DFT results

We ran HSE on Sc<sub>2</sub>Se<sub>2</sub>O<sub>10</sub>Te in P2<sub>1</sub>/c, no. 14 and found that its computed lowest direct bandgap is 5.46 eV, its computed band-gap energy (incl. SOC) is 5.38 eV and its computed min. direct gap (incl. SOC) is 5.46 eV.
We ran HSE on Co2O3F in Cmce and found that its computed lowest direct bandgap is 1.39 eV.
When CdIn2GeN4 in I-42m is calculated with HSE, the computed lowest direct bandgap is 1.15 eV and the computed band-gap energy (incl. SOC) is 1.15 eV.
When vanadyl trifluoride (VOF<sub>3</sub>) in P2<sub>1</sub>/c, no. 14 is calculated with HSE, the computed lowest direct bandgap is 5.39 eV and the computed band-gap energy (incl. SOC) is 5.35 eV.
We ran r²SCAN+rVV10 on NiAs-type MgTe in P63/mmc and found that its computed lowest direct bandgap is 2.77 eV. Experimentally, MgTe (F-43m) has a band gap of 3.6 eV.
We ran r²SCAN+rVV10 on Tl<sub>5</sub>Te<sub>2</sub>Cl in I4/mcm, no. 140 and found that its computed lowest direct bandgap is 0.12 eV and its computed band-gap energy (incl. SOC) is 0.07 eV.
We ran r²SCAN+rVV10 on BaPbIn2Br6 in R3 and found that its computed lowest direct bandgap is 2.38 eV and its computed band-gap energy (incl. SOC) is 2.09 eV.
We ran HSE on FeNiGdBaO<sub>5</sub> in P4mm, no. 99 and found that its computed lowest direct bandgap is 2.72 eV.
We ran r²SCAN+rVV10 on Cs3KAu2As2 in Pm and found that its computed lowest direct bandgap is 1.12 eV and its computed band-gap energy (incl. SOC) is 0.95 eV.
When Cd<sub>2</sub>SeS in R3m, no. 160 is calculated with HSE, the computed lowest direct bandgap is 1.62 eV.
When VGd<sub>2</sub>O<sub>5</sub> in Pnma, no. 62 is calculated with r²SCAN+U, the computed lowest direct bandgap is 1.44 eV.
We ran HSE on Al<sub>2</sub>EuTe<sub>4</sub> in P4/nbm, no. 125 and found that its computed lowest direct bandgap is 1.96 eV.
We ran HSE on C<sub>16</sub>H<sub>9</sub>NO<sub>2</sub>S in P-1, no. 2 and found that its computed lowest direct bandgap is 3.06 eV and its computed band-gap energy (incl. SOC) is 2.96 eV.
We ran HSE on FeNaB<sub>2</sub>O<sub>6</sub> in C2/c, no. 15 and found that its computed lowest direct bandgap is 1.92 eV.
We ran HSE on Al<sub>3</sub>AcEuO<sub>7</sub> in P2<sub>1</sub>, no. 4 and found that its computed lowest direct bandgap is 1.97 eV.
We ran HSE on GaCoF<sub>5</sub> in C2/c, no. 15 and found that its computed lowest direct bandgap is 5.15 eV.